Sc2Co3Si (space group P6_3/mmc, #194)
functional: PET-OMat-S (machine-learned potential)
V/N: 13.6 Å³/atom
lab value: volume 13.96 Å³/atom (diffraction)

Sc5WRu6 (space group Cmmm)
functional: r²SCAN
resistivity × MFP, worst axis: 13.0 ×10⁻¹⁶ Ω m²

La5Ru3Al2 (space group I2_13, #199), (110) facet, Al-terminated, with Ru beneath
functional: r²SCAN
work function φ: 3.14 eV

BaAgVS4 (space group P2_1/m, #11)
functional: r2SCAN+SOC
remark: The undoped crystal's own electrons and holes change the coefficient by 10 μV/K or more up to 10¹⁸ per cm³ at 900 K, and the second set's often at heavier doping and lower temperature too. Those values hang on the gap, and on giving electrons and holes the same relaxation time. r2SCAN usually makes a gap too narrow
S_undoped(600 K): 181 uV/K
S_undoped(900 K): 147 uV/K

wurtzite ZnO (space group P63mc), F on O's site next to In on Zn's site
functional: HSE06
remark: shallow levels aren't counted
upper limit of the stable charge-state range: 2 e
lowest stable charge state q_min: 0 e

Zn3STe2 (space group C222, #21)
functional: GGA-PBEsol
remark: without LO-TO splitting
highest Γ-point phonon frequency: 258 1/cm

LiGeVO5 (space group P2_1/m, #11)
functional: r²SCAN
V_zz at the Li nucleus: 0.24 ×10²¹ V/m²
EFG asymmetry (Li): 0.47
Li quadrupolar coupling magnitude: 0.235 MHz
highest nuclear quadrupole resonance frequency of lithium: 0.122 MHz
V_zz at the Ge nucleus: -3.52 ×10²¹ V/m²
EFG asymmetry (Ge): 0.81

Ti2NbMoN2 (space group P4mm)
functional: GGA-PBEsol
V/N: 12.1 Å³/atom

HfZr2N4 (space group Pnma, #62)
functional: HSE06
calculated E_gap: 2.00 eV

YRu2 (space group Fd-3m, #227)
functional: r²SCAN
V_zz at the Y nucleus: 0.00 ×10²¹ V/m²
V_zz at the Ru nucleus: -1.99 ×10²¹ V/m²
EFG asymmetry (Ru): 0.00
Ru quadrupolar coupling magnitude: 22.1 MHz
highest nuclear quadrupole resonance frequency of ruthenium: 6.64 MHz

MgB2C2 (space group Cmce, #64), (001) facet, terminated by a half layer of Mg, with BC3, B6C2 and BC3 beneath, from the bulk band edges
functional: r²SCAN
surface electron affinity χ: 2.47 eV

Ta2NbRu (space group P4/mmm)
functional: r²SCAN
free-carrier plasma frequency: 5.77 eV
Fermi velocity v_F (rms): 6.98 ×10⁵ m/s
ρλ: 10.8 ×10⁻¹⁶ Ω m²
lowest Drude plasma frequency: 5.73 eV
largest principal plasma frequency: 5.78 eV
resistivity–mean free path product along the best axis: 10.6 ×10⁻¹⁶ Ω m²